Simulation summary

We ran r²SCAN on monoclinic Al9 Rh2 (space group P2_1/c) and found that its shear elastic modulus is 73.6 GPa, its tensile modulus is 182 GPa, its Poisson ratio (ν) is 0.24, its mass per unit volume is 4.25 g/cm³, its hydrostatic bulk modulus is 114 GPa and its universal anisotropy index A^U is 0.18.
When monoclinic C5 Nb2 Ta4 (space group C2/m) is calculated with r²SCAN, the shear elastic modulus is 179 GPa and the tensile modulus is 440 GPa.
We ran r2SCAN+rVV10 on tetragonal As1 Cu1 In2 S2 (space group I-4m2) and found that its shear elastic modulus is 26 GPa and its tensile modulus is 69 GPa.
We ran r²SCAN on monoclinic Au1 Ca2 Si2 (space group C2/m) and found that its shear elastic modulus is 34 GPa and its tensile modulus is 81 GPa.
When triclinic Mn9 Ni3 O16 (space group P1) is calculated with r2SCAN+U, the shear elastic modulus is 55 GPa and the tensile modulus is 149 GPa.
We ran r²SCAN on La2Zr2O7 (space group C2/m) and found that its shear elastic modulus is 22.3 GPa, its tensile modulus is 62.1 GPa, its Poisson ratio (ν) is 0.39, its mass per unit volume is 4.74 g/cm³, its hydrostatic bulk modulus is 86.1 GPa and its universal anisotropy index A^U is 6.5. Measurements on La2Zr2O7 (Fd-3m) find a Young's modulus of 204.6 GPa (polycrystal, 98.75% dense, ultrasonic reflection), a Poisson's ratio of 0.28 and a density of 5940 kg/m³. Measurements on La2Zr2O7 (pyrochlore, Fd-3m) find a shear modulus of 94.2 GPa (ceramic, 298 K, fully dense value, ultrasonic pulse-echo) and a bulk modulus of 171 GPa (298 K, value for fully dense material, ultrasonic pulse-echo).
We ran PBEsol on RaAcS2 (space group R-3m) and found that its shear elastic modulus is 31 GPa and its tensile modulus is 80 GPa.
When triclinic Cu1 Ni1 Se2 (space group P-1) is calculated with r²SCAN, the shear elastic modulus is 29.2 GPa, the tensile modulus is 75.9 GPa, the Poisson ratio (ν) is 0.30, the mass per unit volume is 6.47 g/cm³, the hydrostatic bulk modulus is 58.9 GPa and the universal anisotropy index A^U is 0.76.
When MnGeBr4 (space group C2/m) is calculated with r2SCAN+U+rVV10, the shear elastic modulus is 10.8 GPa, the tensile modulus is 27.7 GPa, the Poisson ratio (ν) is 0.28, the mass per unit volume is 4.40 g/cm³, the hydrostatic bulk modulus is 19.1 GPa and the universal anisotropy index A^U is 1.6.
We ran r2SCAN+D4 on rhombohedral S1 Sb2 Se2 (space group R-3m) and found that its shear elastic modulus is 21 GPa and its tensile modulus is 52 GPa.
When defect chalcopyrite mercury gallium selenide is calculated with r2SCAN+rVV10, the shear elastic modulus is 21.5 GPa, the tensile modulus is 54.9 GPa, the Poisson ratio (ν) is 0.28, the mass per unit volume is 6.10 g/cm³, the hydrostatic bulk modulus is 41.1 GPa and the universal anisotropy index A^U is 1.1. Measurements on HgGa2Se4 (I-4) find a density of 6.1 g/cm³ (tetragonal) and a bulk modulus of 39 GPa (powder, high-pressure XRD to 13.2 GPa in methanol-ethanol).
When orthorhombic lithium titanyl arsenate (space group Pnma) is calculated with r2SCAN+rVV10, the shear elastic modulus is 56 GPa and the tensile modulus is 143 GPa.
We ran r²SCAN on cubic Ge1 Pt7 (space group Fm-3m) and found that its shear elastic modulus is 45.7 GPa, its tensile modulus is 129 GPa, its Poisson ratio (ν) is 0.41, its mass per unit volume is 19.5 g/cm³, its hydrostatic bulk modulus is 250 GPa and its universal anisotropy index A^U is 0.03.
When triclinic C18H24K2O8S2 (space group P-1) is calculated with r2SCAN+rVV10, the shear elastic modulus is 8.1 GPa, the tensile modulus is 21.1 GPa, the Poisson ratio (ν) is 0.30, the mass per unit volume is 1.63 g/cm³, the hydrostatic bulk modulus is 15.7 GPa and the universal anisotropy index A^U is 2.7.
When orthorhombic Cu4 Si1 Ti1 (space group Cmcm) is calculated with r²SCAN, the shear elastic modulus is 63 GPa and the tensile modulus is 167 GPa.
When monoclinic Os1 Sb1 Te1 (space group P2_1/c) is calculated with r²SCAN, the shear elastic modulus is 87 GPa and the tensile modulus is 212 GPa.
When tetragonal Cu1 Ir8 (space group I4/mmm) is calculated with r²SCAN, the shear elastic modulus is 181 GPa, the tensile modulus is 462 GPa, the Poisson ratio (ν) is 0.28, the mass per unit volume is 21.1 g/cm³, the hydrostatic bulk modulus is 342 GPa and the universal anisotropy index A^U is 0.12.
When hexagonal Al1 Si1 Sr1 (space group P-6m2) is calculated with r²SCAN, the shear elastic modulus is 42.4 GPa, the tensile modulus is 102 GPa, the Poisson ratio (ν) is 0.20, the mass per unit volume is 3.17 g/cm³, the hydrostatic bulk modulus is 52.1 GPa and the universal anisotropy index A^U is 0.32.
We ran r²SCAN on MgCoIrAl (space group F-43m) and found that its shear elastic modulus is 94.6 GPa, its tensile modulus is 234 GPa, its Poisson ratio (ν) is 0.24, its mass per unit volume is 9.32 g/cm³, its hydrostatic bulk modulus is 149 GPa and its universal anisotropy index A^U is 0.29.
When monoclinic Hg1 Mg1 O2 (space group C2/c) is calculated with r²SCAN, the shear elastic modulus is 43.5 GPa, the tensile modulus is 114 GPa, the Poisson ratio (ν) is 0.32, the mass per unit volume is 8.19 g/cm³, the hydrostatic bulk modulus is 97.8 GPa and the universal anisotropy index A^U is 3.2.
When LaY3Cr4O12 (space group Pm) is calculated with r2SCAN+U, the shear elastic modulus is 102 GPa, the tensile modulus is 263 GPa, the Poisson ratio (ν) is 0.28, the mass per unit volume is 5.97 g/cm³, the hydrostatic bulk modulus is 200 GPa and the universal anisotropy index A^U is 0.14.
When fergusonite gadolinium niobate is calculated with r²SCAN, the shear elastic modulus is 59.4 GPa, the tensile modulus is 156 GPa, the Poisson ratio (ν) is 0.32, the mass per unit volume is 6.85 g/cm³, the hydrostatic bulk modulus is 140 GPa and the universal anisotropy index A^U is 0.79. In experiments on it, the bulk modulus is 164 GPa (powder, high-pressure X-ray diffraction).
We ran r²SCAN on tetragonal Rh1 Ti1 (space group P4/mmm) and found that its shear elastic modulus is 52 GPa.
We ran r²SCAN on trigonal As1 Cu1 Se1 (space group P-3m1) and found that its shear elastic modulus is 20.7 GPa, its tensile modulus is 56.5 GPa, its Poisson ratio (ν) is 0.37, its mass per unit volume is 5.61 g/cm³, its hydrostatic bulk modulus is 71.1 GPa and its universal anisotropy index A^U is 2.5. Measurements on As1 Cu1 Se1 (Pbcn) find a density of 5.5 g/cm³ (single crystal, measured density).
When hexagonal Al3 Cu2 Hf3 Ni1 (space group P-62m) is calculated with r²SCAN, the shear elastic modulus is 84.5 GPa, the tensile modulus is 213 GPa, the Poisson ratio (ν) is 0.26, the mass per unit volume is 9.36 g/cm³, the hydrostatic bulk modulus is 148 GPa and the universal anisotropy index A^U is 0.64.
When orthorhombic C1 Co2 P1 Y1 (space group Cmcm) is calculated with r²SCAN, the shear elastic modulus is 101 GPa, the tensile modulus is 253 GPa, the Poisson ratio (ν) is 0.26, the mass per unit volume is 6.61 g/cm³, the hydrostatic bulk modulus is 173 GPa and the universal anisotropy index A^U is 0.19.
When monoclinic strontium tetrafluoroborate (space group C2/m) is calculated with r²SCAN, the shear elastic modulus is 12.8 GPa, the tensile modulus is 34.8 GPa, the Poisson ratio (ν) is 0.35, the mass per unit volume is 3.33 g/cm³, the hydrostatic bulk modulus is 36.2 GPa and the universal anisotropy index A^U is 9.0.
We ran r2SCAN+rVV10 on KBaAg2Te4 (space group I4mm) and found that its shear elastic modulus is 16 GPa and its tensile modulus is 42 GPa.
When orthorhombic Ca1 Mg4 (space group Immm) is calculated with r²SCAN, the shear elastic modulus is 21.0 GPa, the tensile modulus is 51.8 GPa, the Poisson ratio (ν) is 0.23, the mass per unit volume is 1.73 g/cm³, the hydrostatic bulk modulus is 31.8 GPa and the universal anisotropy index A^U is 0.25.
When triclinic C7H12O10PbS (space group P-1) is calculated with r2SCAN+rVV10, the shear elastic modulus is 11.5 GPa, the tensile modulus is 30.7 GPa, the Poisson ratio (ν) is 0.34, the mass per unit volume is 2.79 g/cm³, the hydrostatic bulk modulus is 30.1 GPa and the universal anisotropy index A^U is 2.5.
When monoclinic F28 In1 K11 Zn8 (space group C2/m) is calculated with r2SCAN+rVV10, the shear elastic modulus is 28 GPa and the tensile modulus is 74 GPa.
When rhombohedral magnesium zirconate (space group R-3) is calculated with r²SCAN, the shear elastic modulus is 77.1 GPa, the tensile modulus is 198 GPa, the Poisson ratio (ν) is 0.29, the mass per unit volume is 4.68 g/cm³, the hydrostatic bulk modulus is 153 GPa and the universal anisotropy index A^U is 0.36.